Simulation summary

Ag5Li3 (P4/mmm, #123), P = 9 GPa
functional: GGA-PBEsol
average volume per atom: 14.6 Å³ per atom

PbLa4Se3 (I4/mmm, #139)
functional: r²SCAN
average volume per atom: 30.7 Å³ per atom

KCaDyCl6 (P-31c, #163)
functional: r²SCAN+rVV10
average volume per atom: 30.4 Å³ per atom

CsRb2OCl (Amm2, #38)
functional: r²SCAN+rVV10
average volume per atom: 32.1 Å³ per atom

BaMo6Te3S3 (P-6, #174)
functional: r²SCAN+rVV10
average volume per atom: 24.8 Å³ per atom

Nb5Mo4Ni (P4/mmm, #123)
functional: r²SCAN
average volume per atom: 16.3 Å³ per atom

Sr2Cu4GeP3 (P-4m2, #115)
functional: r²SCAN
average volume per atom: 17.1 Å³ per atom

Ta4Ru3 (R-3m, #166)
functional: GGA-PBEsol
average volume per atom: 15.8 Å³ per atom

Pb3O4 (P21/c, #14)
functional: rVV10
average volume per atom: 19.0 Å³ per atom
expt.: Pb3O4 (Pbam): volume 18.19 Å³/atom (200 K, diffraction)

Fe4PtAl5 (P4/mmm)
functional: r²SCAN
average volume per atom: 12.7 Å³ per atom

Mg4SnTe5 (Imm2, #44)
functional: r²SCAN
average volume per atom: 35.8 Å³ per atom

V2PdPt (P4/mmm, #123)
functional: r²SCAN
average volume per atom: 14.2 Å³ per atom

3R-GaSe, uniaxial strain ε = -0.8% along [11-20]
functional: r²SCAN+D3(BJ)
average volume per atom: 24.4 Å³ per atom
expt.: unstrained GaSe (P63/mmc): volume 24.13 Å³/atom (diffraction)

Ba3SrZn (P21/m, #11)
functional: r²SCAN
average volume per atom: 52.0 Å³ per atom

Mo5P3 (Amm2, #38)
functional: r²SCAN+rVV10
average volume per atom: 14.7 Å³ per atom

YAgCu (I4mm, #107)
functional: r²SCAN+SOC
average volume per atom: 19.4 Å³ per atom